Calculations on Cd₃SiO₅ (P4/nmm, No. 129) (pH: 7) with a Pourbaix diagram (r²SCAN, with tabulated energies of ions and oxides) yield a Gibbs free energy relative to the stable Pourbaix phases at 1.23 V and pH 7 of 0.11 eV/atom, a dissolved plus gaseous atom fraction on an O- and H-free basis (pH = 7, E = 1.23 V) of 100 % and a Pilling–Bedworth ratio for the O-containing solids formed at pH 7 and 1.23 V of 0.0. Calculations on La3AlO6 (Cmc21) (pH: 7) with a Pourbaix diagram (r²SCAN, with tabulated energies of ions and oxides) yield a Gibbs free energy relative to the stable Pourbaix phases at 1.23 V and pH 7 of 0.29 eV/atom, a dissolved plus gaseous atom fraction on an O- and H-free basis (pH = 7, E = 1.23 V) of 75 % and a Pilling–Bedworth ratio for the O-containing solids formed at pH 7 and 1.23 V of 0.3.